DFT results

Task: estimate the HSE06 result for lead hafnate [I4/mcm].
Answer: calculated smallest direct gap 3.383 eV
When PbHfO3 (perovskite, Pbam) is measured, the band gap is 3.4 eV (optical measurement).

Q: What does PBE0 give for the Al(Si)–C(N) center in sinoite (disilicon dinitride oxide) (remark: the host may rearrange around Al_Si–C_N(+2))?
A: The binding energy (positive if they attract) (Al_Si(+1) + C_N(+1) → Al_Si–C_N(+2)) is 1.87 eV.

Task: estimate the HSE06 result for SbRh3 [Pm-3m] (+2.4% biaxial strain in the (001) plane).
Answer: density of states within about 0.2 eV of the Fermi level 0.261 states/eV per atom, mean Fermi velocity 4.847 10⁵ m/s, energy relative to the unstrained cell 19.77 meV/atom and mean in-plane stress, positive in tension 8.436 GPa

Task: estimate the r²SCAN result for the (111) surface of TiCoPtZn [F-43m] (ending in half a plane of Co over Zn and, on the other side, ending in half a plane of Co over Ti).
Answer: mean surface energy 2.24 J/m² and mean tensile surface stress averaged over directions 0.9 N/m

Task: estimate the r²SCAN result for yttrium trialuminide [P6₃/mmc].
Answer: volume 19.2 Å³/atom

Task: estimate the r2SCAN+rVV10 result for Ni₃Cs₂S₄ [P6₃/mmc].
Answer: vibrational free energy (50 K) 37 meV/atom, vibrational free energy (100 K) 32 meV/atom, vibrational free energy (200 K) 14 meV/atom, vibrational free energy (298 K) -15 meV/atom, vibrational free energy (600 K) -145 meV/atom and vibrational free energy (1000 K) -376 meV/atom

Task: estimate the LDA result for magnesium sulfide [P4₂/mnm].
Answer: volume 22.8 Å³/atom
Measurements on MgS (Fm-3m) find a volume of 17.61 Å³/atom (diffraction).

Task: estimate the r2SCAN + SOC result for Sc₂TeS₂ [Immm] (remark: The undoped crystal's own electrons and holes change the coefficient by 10 μV/K or more up to 10¹⁸ per cm³ at 900 K, and the second set's often at heavier doping and lower temperature too. Those values hang on the gap, and on giving electrons and holes the same relaxation time. r2SCAN usually makes a gap too narrow. HSE06 gives these bands a gap of 1.43 eV).
Answer: undoped Seebeck coefficient (a, 600 K) 691 μV/K, undoped Seebeck coefficient (a, 900 K) 473 μV/K, undoped Seebeck coefficient (b, 600 K) -277 μV/K, undoped Seebeck coefficient (b, 900 K) -352 μV/K, undoped Seebeck coefficient (c, 600 K) -127 μV/K and undoped Seebeck coefficient (c, 900 K) -94 μV/K

Q: What does r²SCAN give for SnMgCa [P2₁/m]?
A: The bulk over shear modulus is 1.22, the longitudinal sound speed is 4.95 km/s, the transverse sound speed is 3.10 km/s, the mean sound speed is 3.41 km/s, the Debye temperature is 339 K and the minimum lattice thermal conductivity is 0.69 W/(m K).

Task: estimate the HSE06 result for AgErSi [P-62m].
Answer: undoped conductivity over relaxation time (a, 300 K) 23 ×10¹⁸ per Ω m s, undoped conductivity over relaxation time (a, 600 K) 25 ×10¹⁸ per Ω m s, undoped conductivity over relaxation time (a, 900 K) 29 ×10¹⁸ per Ω m s, undoped conductivity over relaxation time (c, 300 K) 76 ×10¹⁸ per Ω m s, undoped conductivity over relaxation time (c, 600 K) 82 ×10¹⁸ per Ω m s and undoped conductivity over relaxation time (c, 900 K) 90 ×10¹⁸ per Ω m s

Q: What does r2SCAN+U and HSE06 give for MoLaO₄ [P4/nbm]?
A: The electronic permittivity is 4.49, the refractive index is 2.12, the birefringence is 0.052, the reflectance below the gap is 0.129, the electronic polarisability is 10.8 Å³ per formula unit and the highest polar longitudinal frequency is 853 cm-1.

Q: What does r²SCAN give for Zn₂AgMg₂ [C2/c]?
A: The field gradient Vzz (Zn) is 4.70 ×10²¹ V/m², the field gradient's asymmetry (Zn) is 0.15, the quadrupole coupling size (Zn) is 13.9 MHz and the highest NQR line (Zn) is 4.14 MHz.

Task: estimate the r²SCAN result for HgZnMg₄As₄ [P3m1] (-4.5% strain along [0001], no Poisson relaxation).
Answer: median energy of the optical transitions 3.710 eV, energy relative to the unstrained cell 15.63 meV/atom and uniaxial stress, positive in tension -5.482 GPa

Task: estimate the TASK result for LaRbS₂ [R-3m].
Answer: mean electron effective mass 0.78 m_e

Q: What does r²SCAN give for InTiHf₂N [P4/mmm]?
A: The net magnetic moment is 0.00 μB/atom.

Task: estimate the HSE06 result for Sc on Al's site next to Ti on Al's site in wurtzite AlN [P63mc].
Answer: transition level above valence band (+1/0) 3.54 eV, transition level below conduction band (+1/0) 2.06 eV, transition level above valence band (0/-1) 4.79 eV and transition level below conduction band (0/-1) 0.80 eV